Q: What does r2SCAN+rVV10 give for Sc6BiSb2Te3 (#12)?
A: The V/N is 25.5 A^3/atom.

Experiment gives CaTiN2 (Pmmn) a volume of 13.41 Å³/atom (293 K, diffraction).
Q: What does r²SCAN give for CaTiN2 (#166)?
A: The V/N is 11.5 A^3/atom.

Measurements on C8H6S2 (P21/c) find a volume of 11.85 Å³/atom (173 K, diffraction).
Task: estimate the HSE06+D3 result for C8H6S2 (#14).
Answer: V/N 12.0 A^3/atom

Q: What does r²SCAN give for NaLi2YSb2 (#164)?
A: The V/N is 22.8 A^3/atom.

Q: What does GGA-PBEsol give for SrNiMn2 (R3m) (remark: not the ground state)?
A: The V/N is 19.5 A^3/atom.

Task: estimate the PET-OMAD-S (machine-learned potential) result for In2Ga2N3As (#156) (uniaxial strain ∥ [0001]: +0.8%).
Answer: V/N 16.1 A^3/atom

In experiments on AgSCN (C2/c), the volume is 18.00 Å³/atom (293 K, diffraction).
Task: estimate the r²SCAN result for AgSCN (#15).
Answer: V/N 17.9 A^3/atom

In experiments on SrRuO3 (Pnma), the volume is 12.08 Å³/atom (diffraction).
Q: What does r²SCAN give for cubic SrRuO3?
A: The V/N is 12.2 A^3/atom.

Task: estimate the r2SCAN+rVV10 result for ZrSeS (P2/m).
Answer: V/N 24.4 A^3/atom

Q: What does r²SCAN give for ZnCdAl4O8 (#12)?
A: The V/N is 10.0 A^3/atom.

Measurements on SrCO3 (Pnma) find a volume of 12.76 Å³/atom (diffraction).
Task: estimate the r²SCAN result for SrCO3 (R32).
Answer: V/N 14.5 A^3/atom

Task: estimate the GGA-PBEsol result for Ni2Cu3 (Immm) (+2% biaxial strain in the (100) plane).
Answer: V/N 11.2 A^3/atom